Within HSE06+D3(BJ), C$_{18}$H$_{10}$Cl$_2$N$_2$O$_4$ in #14 (at a pressure of 1.5 GPa) is found to have a computed energy gap of 0.00 eV.
Within r²SCANh, Zn$_8$Ta$_7$O$_{24}$(NSO$_3$) in #6 is found to have a formation enthalpy of -2.31 eV atom⁻¹.
Within G0W0@HSE06, rock-salt sodium bromide (structure relaxed with r2SCAN+rVV10) is found to have a computed smallest direct gap of 7.48 eV. Measurements on it find a band gap of 7.1 eV.
Within r²SCAN+rVV10, Hf$_2$NbTe$_2$ in #139 is found to have an avg. Im ε$_{inter}$ for λ from 800 to 2500 nm of 14.